DFT results

Crystal & Space group & System & Theory & Remark & Result & experimental value \\
\hline
Co9In2Ga8 intermetallic & P4/mmm, tetragonal & - & r²SCAN & - & density 9.10 g/cc; cohesive energy 3.82 eV/atom; total density of states (TDOS) at E_F 0.371 per eV per atom & - \\
Ag2SiP2 & I-42d, tetragonal & - & r2SCAN+rVV10 & - & calculated energy gap 0.3 eV & - \\
GaAlO3 (gallium aluminum oxide) & Pna21, orthorhombic & - & r²SCAN & - & density 5.06 g/cc; energy relative to competing phases 11 meV atom⁻¹; cohesive energy 5.68 eV/atom & - \\
Cd2SSe & P3m1, trigonal & - & PET-OMat-S (machine-learned potential) & - & lowest ω_opt(Γ) (< 0 if imaginary) 39.46 cm-1 & - \\
ferroelectric LiNbO3 & R3c, rhombohedral & - & PET-OMAD-S (machine-learned potential) & - & V/N 11 A^3/atom & volume = 10.62 Å³/atom (300 K, diffraction) \\
Lu3InP (lutetium indium phosphide) & Pm-3m, cubic & - & PBEsol & - & V/N 26 A^3/atom & - \\
B9O & Cmcm, orthorhombic & - & r²SCAN & - & V/N 7 A^3/atom & - \\
Lu2AgCuTe4 (lutetium silver copper telluride) & Cm, monoclinic & - & r2SCAN+rVV10 & - & V/N 28 A^3/atom & - \\
ZnGeO3 & R-3c, rhombohedral & - & HSE06 & - & magnetic moment 0.0 μ_B/atom & - \\
SrP3 (strontium phosphide) & C2/m, monoclinic & - & HSE06 & - & calculated energy gap 1.0 eV & - \\
Lu4Ir2Sb3 (lutetium iridium antimonide) & P-3m1, trigonal & - & r²SCAN & - & current spin polarization (I_maj − I_min)/(I_maj + I_min) -35 %; minimum plasma energy ħω_p over all directions 1.59 eV; intraband plasma frequency maximised over crystal directions 2.49 eV; ρλ product 43.6 10⁻¹⁶ Ω m²; resistivity–mean free path product along the most favorable axis 33.8 10⁻¹⁶ Ω m²; resistivity × electron MFP, worst axis 104.6 10⁻¹⁶ Ω m² & - \\
RuCuAl4 intermetallic & R-3m, rhombohedral & Si atom occupying an Al lattice site (SiAl) (next to 1 Cu and 3 Ru), 1 in every 16 substituted & PBE & doubtful: the average over energy may be far from the value at the Fermi level itself, and can even change the other way & D(E) averaged from about 0.4 eV below to about 0.4 eV above E_F 0.374 states/eV per atom & - \\
Zn2TeSe & P-4m2, tetragonal & - & r²SCAN & doubtful: it includes the strain energy of another functional's geometry & mixing enthalpy with respect to F-43m ZnSe and F-43m ZnTe 24.41 meV atom⁻¹ & - \\
La3Au3Sb4 (lanthanum gold antimonide) & I-43d, cubic & - & r2SCAN+rVV10 & - & V/N 26 A^3/atom & - \\
Rb4BrCl3 & Pm-3m, cubic & - & PBEsol & - & polycrystalline longitudinal elastic wave velocity v_l 2.964 km s⁻¹; speed of sound (shear waves, polycrystal) 1.627 km s⁻¹; elastic Debye temperature θ_D 162.9 K & - \\
Al2BP3 & I-4m2 & +1% uniaxial strain along [100], other dimensions held & PBEsol & - & average electron effective mass 0.33 m0 & - \\
Ta4GeSi7 & Imm2, orthorhombic & - & SevenNet-l3i5 (machine-learned potential) & - & V/N 15 A^3/atom & - \\
CaLa3ON3 & R3m, rhombohedral & - & r2SCAN+rVV10 & - & ΔH_f -2.0 eV/atom & - \\
TiGeO4 & P21/c & - & PBEsol & - & mean clamped-ion dielectric constant 6.218; n_avg (long-wavelength limit, mean over directions) 2.494 & - \\
GaSb-I & - & under 4 GPa & LDA & - & average electron effective mass 0.12 m0 & GaSb (F-43m) at ambient pressure: electron mass = 0.039 m_e \\
K2Au2SnS4 (potassium gold tin sulfide) & P-1, triclinic & - & HSE06 & - & calculated energy gap 2.7 eV & band gap = 2.78 eV \\
Ni & - & (0001) film, about 8 Å thick, with Pd for the outermost Ni & LDA & - & D(E) averaged from about 0.2 eV below to about 0.2 eV above E_F 1.361 states/eV per atom; spin polarization ratio near the Fermi energy -67.27 %; largest atomic spin magnetic moment 0.769 μ_B & - \\
KFe3O6·2H2O & P1, triclinic & - & r²SCAN & - & maximum on-site magnetic moment 3.82 μ_B; magnetization 0.22 T; E(lowest non-FM order) − E(FM) -119 meV per magnetic atom & - \\
o-LuMnO3 & - & - & r2SCAN+U & - & density 8.38 g/cc; energy relative to competing phases 34 meV atom⁻¹ & - \\